First-principles data

formula & symmetry & case & method & remark & calculated band gap [eV] & experiment \\
\hline
InGa3P3As & P3m1 & - & HSE06 & - & 1.51 & - \\
SmB6O8[B(OH)3](OH)5 & P-1 & - & HSE06 & 4f levels left out & 7.82 & - \\
KMnHP3O10 & P-1 & - & HSE06 & - & 3.12 & - \\
KSrMnBr5 & C2/c & - & HSE06 & - & 4.96 & - \\
Ba2AlSbTe5 & Cmc2_1 & - & HSE06 & - & 1.46 & - \\
ZnIn2SnO6 & R3 & +2.4% axial strain along [0001] at fixed cross-section & PBEsol+D3 & - & 0.95 & - \\
MoCo4Al5 & P4/mmm & (001)-plane biaxial strain: +1.2% & HSE03 & - & 0.00 & - \\
CsAlSe3 & Cc & - & B3LYP & - & 3.10 & - \\
MgHfN2(10-10) slab & R-3m & 4.6 Å thick & PBEsol & - & 0.00 & - \\
KSb5S8 & Pc & - & RPBE & it relaxed far from the starting structure & 2.00 & optical gap = 1.82 eV (crystalline) \\
Sn2TeI2 & Pnma & - & HSE06 & - & 1.65 & - \\
NbZr3 & Pmm2 & - & sX-LDA & - & 0.00 & - \\
In2GeS & Pmn2_1 & 1.5 GPa & sX-LDA & - & 0.00 & - \\
MgVI4 & R-3m & - & HSE06+D3(BJ) & doubtful: the k-points may have missed a band edge, or a crossing of bands & 3.48 & - \\
CuInSnS4 thiospinel & Imma & - & HSE06 & - & 1.31 & CuInSnS4 (alloy, Fd-3m): band gap = 1.52 eV (UV-vis-NIR spectroscopy) \\
HgTaO3 & P-4c2 & - & HSE06 & - & 4.48 & - \\